Simulation summary

r2SCAN+rVV10 with HSE06 band edges run on tetragonal HfSiS(001)/cubic BeS(100) stack (remark: this method failed a lab check: a barrier's change between two metals on one substrate) finished: electron Schottky barrier = 2.55 eV, hole Schottky barrier = 1.52 eV
r2SCAN meta-GGA run on cubic Y2O3 (space group Ia-3), N at the O position finished: transition level (4+/2+) above E_v = 0.44 eV, transition level (2+/0) above E_v = 0.91 eV, acceptor level (0/−) above E_v = 1.71 eV
r2SCAN meta-GGA run on LaCaSrSbO6 (space group Pc) (remark: signs depend on the cell's orientation) finished: ionic part of the EO coefficient r23 = -1.88 pm/V, ionic part of the EO coefficient r42 = -1.58 pm/V, ionic part of the EO coefficient r13 = 1.53 pm/V, ionic part of the EO coefficient r51 = 1.38 pm/V, ionic part of the EO coefficient r11 = 1.34 pm/V, ionic part of the EO coefficient r31 = -1.00 pm/V
HSE06 hybrid DFT run on C9H6CrO3 (space group P21/m), F on O's site, site 4f at 0.43 0.06 0.28 finished: donor level (+/0) above E_v = 1.69 eV, donor level (+/0) below E_c = 2.48 eV, acceptor level (0/−) above E_v = 3.71 eV, acceptor level (0/−) below E_c = 0.47 eV
r2SCAN+rVV10 run on MnSbTe (space group P3m1) finished: 5s-projected electron count per Te site in the occupied bands = 1.9, occupied Te 5s band center relative to the Fermi level = -11.48 eV, 5p-projected electron count per Te site in the occupied bands = 4.4, occupied Te 5p band center relative to the Fermi level = -3.11 eV
r2SCAN+rVV10 run on ferroelectric orthorhombic HfO2(210) on a tetragonal TiAl(101) substrate (remark: an idealized interface; this method failed its lab check) finished: inverse interfacial capacitance density in the static limit = -0.1 m²/F, relaxed-ion interfacial contribution to the equivalent oxide thickness = 0.0 Å
r2SCAN+rVV10 run on CsMgScS3 (space group Cmcm) finished: 5p-projected electron count per Cs site in the occupied bands = 6.0, band center ε_5p − E_VBM of occupied Cs states = -7.49 eV, 3d-projected electron count per Sc site in the occupied bands = 1.6, 3p-projected electron count per S site in the occupied bands = 5.1, band center ε_3p − E_VBM of occupied S states = -1.60 eV
r2SCAN+U run on CsUO3 (space group Pm-3m) finished: enthalpy of formation = -3.08 eV/atom
TM run on Y2Mn2FeCoGe4 (space group C222) finished: average DOS within approximately ±0.4 eV of the Fermi level = 0.680 states/eV per atom, spin polarisation of the electronic states near the Fermi level = 1.63 %, largest atomic spin magnetic moment = 3.013 μB
r2SCAN+rVV10 run on cubic Nb3Sn(111) on a trigonal Tm2O2S(0001) substrate finished: minimum atom–atom distance between film and substrate = 2.09 Å, interfacial dipole energy = 0.503 eV
r2SCAN+rVV10 run on C8H30N4O12P4 (space group P-1) finished: average volume per atom = 7.7 Å³ per atom [experiment: volume = 7.98 Å³/atom (298 K, diffraction)]
r2SCAN+rVV10 run on GeSiTe3 (space group P-31m), 600 K finished: median group velocity of heat-carrying phonons along the direction of highest thermal conductivity = 1.4 km s⁻¹, median τ of heat-carrying phonons along the κ_max direction = 6.9 ps
r2SCAN+U run on CrMgCaO4F (space group C2/c) finished: main component V_zz of the EFG tensor at Ca = 5.17 ×10²¹ V/m², asymmetry parameter of the electric field gradient at Ca = 0.02, Ca NQCC (absolute value) = 5.10 MHz, highest Ca NQR frequency = 1.09 MHz, main component V_zz of the EFG tensor at Mg = -1.33 ×10²¹ V/m², asymmetry parameter of the electric field gradient at Mg = 0.22
r2SCAN meta-GGA run on Ga3V2Ti2 (space group Cmmm) finished: magnetization M = 0.03 μB/atom
HSE06 hybrid DFT run on A15 AlV3 finished: magnetization M = 0.51 μB/atom
r2SCAN+U run on Nb2Ti2SrO6 (space group P4/mmm) finished: magnetization M = 0.00 μB/atom
r2SCAN+rVV10 run on cubic YN(100) on a tetragonal Si3Ge(110) [diamond structure (100)] substrate finished: separation work = 1.68 J m⁻², minimum atom–atom distance between film and substrate = 1.80 Å, interfacial dipole energy = -2.08 eV
r2SCAN+rVV10 run on C2/c LuNbO4(010) on P-3m1 La2O3(01-11) finished: separation work = 1.23 J m⁻², minimum atom–atom distance between film and substrate = 1.99 Å, interfacial dipole energy = 1.59 eV
HSEsol run on BiZrLi (space group P4/nmm) finished: lowest zone-center optical phonon frequency (negative if imaginary) = 63.51 cm-1
WC run on MnGaGe (space group P4/nmm), +2.4% biaxial strain in the (001) plane finished: average volume per atom = 15.1 Å³ per atom
r2SCAN+rVV10 run on TiRbIBr4 (space group C2/m) finished: Ti NQCC (absolute value) = 12.8 MHz, highest Ti NQR frequency = 2.52 MHz, main component V_zz of the EFG tensor at I = 30.5 ×10²¹ V/m², asymmetry parameter of the electric field gradient at I = 0.41, I NQCC (absolute value) = 507 MHz, highest I NQR frequency = 147 MHz
r2SCAN meta-GGA run on Ga12CuY3 (space group P4/mmm) finished: density of states at the Fermi level = 0.28 per eV per atom
r2SCAN meta-GGA run on HgGa4As4S (space group Cm) finished: enthalpy of formation = -0.42 eV/atom
SCAN+rVV10 run on C4H10N4O2 (space group P-1), at 4 GPa finished: calculated minimum vertical band gap = 5.419 eV
r2SCAN meta-GGA run on Rh3SmB (space group Pm-3m) (remark: metallic, and in good metals electrons carry most of the heat) finished: B/G = 2.16, longitudinal acoustic velocity = 5.40 km s⁻¹, shear-wave speed c_s = 2.89 km s⁻¹, average sound velocity = 3.23 km s⁻¹, Debye temperature = 391 K, minimum lattice thermal conductivity κ_min = 1.0 W/m·K
r2SCAN meta-GGA run on LaPdZn (space group Pnma), +2% uniaxial strain along [001], other dimensions held finished: average nearest-neighbor distance = 2.806 Å, shortest Zn–neighbor distance in the first coordination shell = 2.712 Å, maximum first-shell bond length around zinc = 2.827 Å
r2SCAN meta-GGA run on Sn3In4O12 (space group P-1) finished: electron effective mass m* = 0.20 m₀
HSE06 hybrid DFT run on MnLa4OS6 (space group P6_3mc), (11-20) face, terminated by S over LaS and La2MnOS2, from the bulk band edges finished: E_vac − E_CBM = 3.49 eV
r2SCAN meta-GGA run on Ru3Hf2Sc (space group P-3m1) finished: unscreened plasma energy of the conduction electrons = 5.39 eV, position of the lowest plasmon resonance = 12.21 eV, solar-weighted absorptance of an optically thick sample = 47 %, T_vis of a 10 nm film = 25 %, hyperbolic bandwidth = 0.00 eV, interband ε_2 averaged over 800–2500 nm = 11
r2SCAN meta-GGA run on Ga2Pd2ScCa (space group P-3m1) finished: imaginary part of the interband dielectric function at 0.5 eV = 62, imaginary part of the interband dielectric function at 0.75 eV = 31, imaginary part of the interband dielectric function at 1 eV = 20, imaginary part of the interband dielectric function at 1.25 eV = 15, imaginary part of the interband dielectric function at 1.5 eV = 8.6, imaginary part of the interband dielectric function at 2 eV = 12
PET-MAD-S 1.6 (machine-learned potential) run on ZnIn3PTe2Se2 (space group P1) finished: Hill-averaged shear modulus G_H = 19.83 GPa, Young's modulus (Voigt–Reuss–Hill average) = 49.66 GPa, highest zone-center phonon frequency of the computed cell = 319.7 cm-1, E_mix (ref. ZnIn3PTe4 and ZnIn3PSe4, both P1) = 6.141 meV per atom, ν_H = 0.252, longitudinal sound velocity v_l (polycrystalline) = 3.355 km s⁻¹
r2SCAN meta-GGA run on RhYSbO (space group P4/nmm) finished: average partial charge on yttrium by Bader partitioning = 2.11 e, average partial charge on rhodium by Bader partitioning = -0.51 e, average partial charge on antimony by Bader partitioning = -0.15 e, average partial charge on oxygen by Bader partitioning = -1.45 e